Simulation summary

r2SCAN gives intermetallic Sc4RhGa3 (P4/mmm, no. 123) an elastic tensor component C11 of 119 GPa, an elastic tensor component C12 of 91.9 GPa, an elastic tensor component C13 of 80.5 GPa, an elastic tensor component C33 of 118 GPa, an elastic tensor component C44 of 66.6 GPa and an elastic tensor component C66 of 70.6 GPa.
r2SCAN predicts that intermetallic Y2Mg3 (P4/mmm, no. 123) has a L* of 82, a CIELAB red-green coordinate a* of 1, a CIELAB b* (+ yellow, − blue) of 2 and a metric chroma C*ab of 2.
r2SCAN+U gives the (01-11) face of barium tantalum vanadium oxide Ba3Ta2VO9 (P-3m1, no. 164) (top layer Ba3O3, then Ta2VO6, from the bulk band edges) (remark: The ionisation energy lies outside the usual range, so it may be wrong) a surface ionisation energy of 1.26 eV.
r2SCAN gives intermetallic Ni2GaAl (Fm-3m, no. 225) a volume-specific absorption cross-section σ_abs/V of a small sphere in H₂O (400–700 nm) of 20 μm²/μm³ and a volume-specific absorption cross-section σ_abs/V of a small sphere in H₂O (700–1350 nm) of 10 μm²/μm³.
r2SCAN predicts that a Ba dopant on a La site in lanthanum ruthenium palladium silicide LaRuPdSi2 (I-4m2, no. 119) (1/9 substitution) has a density of states within about 0.4 eV of the Fermi energy of 0.519 states/eV per atom.
HSE06 gives lithium calcium silicate (I-42m, no. 121) an E_form of -2.78 eV/atom.
HISS predicts that the (100) face of cesium copper manganese chloride Cs2CuMnCl6 (I4/mmm, no. 139) (t_film = 7.2 Å) has a magnetization M of 0.40 μB/atom.
r2SCAN gives intermetallic Hf3Ni2RhAl3 (P-62m, no. 189) an unsigned quadrupole coupling constant (QCC) of Al of 1.14 MHz and a highest pure quadrupole resonance frequency of aluminum of 0.333 MHz.
PET-OMat-S (machine-learned potential) predicts that intermetallic HfIr3 (Pm-3m, no. 221) has a volume per atom of 15.6 A^3/atom. Measurements on HfIr3 (Pm-3m) find a volume of 15.13 Å³/atom (diffraction).
r2SCAN gives intermetallic MnFeCoAl (F-43m, no. 216) a density of 6.85 g cm⁻³, an E_compound − E_competing phases of 134 meV per atom, a cohesive energy of the solid of 4.22 eV/atom and a density of states at the Fermi level of 0.59 per eV per atom.
HSE06 predicts that the gold tin arsenide AuSn2As3 (Cc, no. 9) has a calculated bandgap energy of 0.00 eV.
r2SCAN+rVV10 with HSE06 band edges predicts that F on S's site in Ag3TaS4 (P-43m) has a zero-phonon line for hole capture in charge state 0 of 1.66 eV, a Franck–Condon relaxation energy on hole trapping by the 0 charge state of 0.66 eV, an average phonon energy for hole capture in charge state 0 of 24 meV, a Huang–Rhys factor S (lower bound, hole capture, q = 0) of 27.2, a classical barrier height Eb for nonradiative h⁺ capture at q = 0 of 0.38 eV and a luminescence peak if a centre of charge 0 captures a hole radiatively of 1.00 eV.
r2SCAN+rVV10 predicts that the lead bismuth telluride PbBi6Te10 (R-3m, no. 166) (temp. 300 K) has a heat-carrier mean free path (median) of 20 nm, a median speed of heat-carrying phonons of 1.1 km s⁻¹ and a thermal-conductivity-weighted median phonon lifetime of 15 ps.
r2SCAN predicts that Hf4FeCoP2 (Pm) has a bare plasma frequency ωpl of 2.71 eV, an rms Fermi velocity ⟨v_F²⟩^(1/2) of 3.19 ×10⁵ m/s, a ρ0λ product of 22.8 ×10⁻¹⁶ Ω m², a plasma frequency along the direction where it is lowest of 1.98 eV, a maximum plasma energy ħω_p of 3.38 eV and a figure of merit ρλ along the optimal transport axis of 15.5 ×10⁻¹⁶ Ω m².
r2SCAN+rVV10 gives the rubidium dysprosium actinium selenide Rb2DyAcSe4 (P2/m, no. 10) an electron effective mass of 0.57 m_0.
r2SCAN gives ScMgZr2 (P4/mmm) a volume-specific absorption cross-section σ_abs/V of a small sphere in H₂O (400–700 nm) of 16 μm²/μm³ and a volume-specific absorption cross-section σ_abs/V of a small sphere in H₂O (700–1350 nm) of 5.2 μm²/μm³.
HSE06 predicts that the calcium indium aluminum germanide CaInAlGe2 (P3m1, no. 156) has a calculated bandgap energy of 0.00 eV.
r2SCAN gives intermetallic SrPtSn3 (I4mm, no. 107) an ε′(633 nm) of 2.4 and an imaginary part of the dielectric function at 633 nm of 23.
r2SCAN+rVV10 with HSE06 band edges predicts that a Br dopant on a Se site in germanium diselenide (Fdd2, no. 43) (Wyckoff 16b, (x, y, z) = (0.09, 0.23, 0.09)) has an emission bandwidth at room temperature for hole capture by a center of charge 0 of 0.47 eV.
r2SCAN shifted to the HSE06 gap predicts that Ga2ZnTeS3 (P1, no. 1) has a calculated onset–gap separation (E_onset − E_gap) of 0.21 eV, a direct absorption onset at α = 10 μm⁻¹ of 3.43 eV, a direct-transition absorption coefficient α(589 nm) of 0.00 per μm and a theoretical maximum power conversion efficiency of a 0.5 μm thick solar cell from direct absorption of 6.7 %.
r2SCAN predicts that intermetallic MgRuPt6 (C2/m, no. 12) has a DOS(EF) (with SOC) of 1.02 per eV per atom and a cohesive energy with SOC of 5.08 eV/atom.
r2SCAN+rVV10 gives cubic Laves phase PrMg2(100) grown on cubic zinc selenide (100) a shortest film–substrate distance of 2.54 Å and an interface dipole of -0.94 eV.
r2SCAN+rVV10 gives a Na dopant on a Sb site (site 2 of 2) in GST124 (R3m, no. 160) (1/8 substitution) a calculated largest spacing between adjacent energy levels near the Fermi level of 0.368 eV and a calculated E_LUMO − E_HOMO of 0.000 eV.
r2SCAN predicts that the lanthanum gold telluride La4AuTe3 (Pm-3m, no. 221) (remark: the magnetic order is undecided) has a maximum on-site magnetic moment of 0.14 μ_B, a volume magnetization μ0M of 0.06 T, an unsigned degree of spin polarisation at EF of 42 % and a min(E_non-FM) − EFM of 3 meV per magnetic atom.